According to r2SCAN, GaAgSiSe4 (P2221, orthorhombic) has a calculated band gap of 1.98 eV. In experiments on GaAgSiSe4 (orthorhombic), the band gap is 2.42 eV (100 K).
According to HSE06, Dy4Nd2O9 (Cm, monoclinic) (remark: 4f levels left out) has a calculated band gap of 5.26 eV.
At the PBE level, Pb2AlNbO6 (P4/mmm) (+2% biaxial strain in the (001) plane) shows a calculated band gap of 0.82 eV.
At the GW (G₀W₀@PBEsol) level, PdHfSi (F-43m, cubic) shows a calculated band gap of 1.02 eV.
According to G0W0 with spin-orbit coupling, SnPtS (R3, rhombohedral) has a calculated band gap of 1.24 eV.
At the r2SCAN level, ordered Rb0.25Li0.75Br (I-42m, tetragonal) shows a calculated band gap of 4.96 eV.
At the r2SCAN level, ordered Cs0.5RbNa0.5WO4 (P-3m1, trigonal) shows a calculated band gap of 5.60 eV.
According to r2SCAN+U, VClF2 (Cc) has a calculated band gap of 1.38 eV.
According to PBE, InCl (indium monochloride) (Fm-3m, cubic) has a calculated band gap of 1.48 eV.
According to r2SCAN, Li2SiN2 (I4/mmm, tetragonal) has a calculated band gap of 1.16 eV.
According to HSE06@PBE, ilmenite-type magnesium metagermanate has a calculated band gap of 5.73 eV. Measurements on MgGeO3 (Pbca) find an optical gap of 5.68 eV (polycrystal, 295 K, diffuse reflectance).
At the rev-vdW-DF2 level, TeO2 (tellurium(IV) oxide) (P21/c, monoclinic) shows a calculated band gap of 2.26 eV. As measured, TeO2 (P41212) has an optical gap of 3.5 eV.
At the r2SCAN level, AlLa3S6 (Pnn2, orthorhombic) shows a calculated band gap of 1.26 eV.
At the PBEsol level, the (010) M'-type yttrium orthotantalate surface (16.3 Å thin film) shows a calculated band gap of 4.11 eV. Measurements on YTaO4 (P2/c) find an optical gap of 5.1 eV (at an unstated temperature, from absorption and luminescence, on a powder).
According to GFN1-xTB (tight binding), a sheet of WMoS4 has a calculated band gap of 1.69 eV.
At the r2SCAN level, SrSi2 (strontium disilicide) (I41/amd, tetragonal) (fixed LaSi2 cell) shows a calculated band gap of 0.00 eV. Measurements on unstrained SrSi2 (SrSi2 type, P4332) find a band gap of 0.04 eV (thermal gap from carrier density at 180-300 K, Hall carrier density).
According to r2SCAN, AlIn2PAs2 (I-4m2, tetragonal) has a calculated band gap of 1.12 eV.
At the PBE0@PBE level, GeSiC2 (R3m) shows a calculated band gap of 1.65 eV.
According to HSE06@PBE, AlBAs2 (P-4m2, tetragonal) (+2% (001) biaxial strain) has a calculated band gap of 1.36 eV.
At the r2SCANh level, Li4TiO4 (lithium orthotitanate) (P-43m, cubic) shows a calculated band gap of 6.10 eV.
According to r2SCAN, RbHClF (Pmn21, orthorhombic) has a calculated band gap of 5.91 eV.
According to HSEsol, monoclinic thallium thiogallate (C2/c, monoclinic) has a calculated band gap of 2.20 eV. Experimentally, it has a band gap of 2.46 eV (monoclinic layered, 300 K).
According to HSE06@PBE, GaInO3 (C2/m, monoclinic) (external pressure of 4 GPa) has a calculated band gap of 3.23 eV. As measured, GaInO3 (β-Ga2O3 type, C2/m) at ambient pressure has a band gap of 3.3 eV (approximate).
At the HSE06 level, ordered K0.5Na0.5Cl (R-3m, rhombohedral) shows a calculated band gap of 6.54 eV.
According to DD-r2SCANH with spin-orbit coupling, scheelite-type strontium tungsten oxide has a calculated band gap of 7.55 eV.
According to DD-r2SCANH with spin-orbit coupling, Bi2SrO6 (P-31m, trigonal) has a calculated band gap of 3.76 eV. When it is measured, the band gap is 1.93 eV (PbSb2O6 type).
At the r2SCAN+rVV10 level, BaU2O7 (barium diuranate) (I4/mmm, tetragonal) shows a calculated band gap of 1.72 eV.
At the HSE06 level, CsAlC2O6 (R-3, rhombohedral) shows a calculated band gap of 6.35 eV.
According to an optimally tuned hybrid, BeSO4 (anhydrous beryllium sulfate) (I-4, tetragonal) has a calculated band gap of 11.61 eV.
At the WC level, Sr2N (distrontium nitride) (R-3m, rhombohedral) shows a calculated band gap of 0.00 eV.
According to revTPSS, MgSnO2 (R3m) (remark: doubtful: the gap is so narrow that the bands may be crossed or inverted) has a calculated band gap of 0.05 eV.
According to G0W0 with spin-orbit coupling, BiLiS2 (P-3m1, trigonal) has a calculated band gap of 1.40 eV.